Simulation summary

G0W0 from r2SCAN predicts that double perovskite Ca2FeOsO6 (start: r²SCAN) has a band gap by G0W0 from r2SCAN of 1.56 eV, a least direct gap within one spin by G0W0 from r2SCAN of 1.98 eV, a splitting of the conduction edge between the spins by G0W0 from r2SCAN of 0.34 eV and a splitting of the valence edge between the spins by G0W0 from r2SCAN of 0.87 eV. As measured, Ca2FeOsO6 (P21/c) has a band gap of 1.2 eV.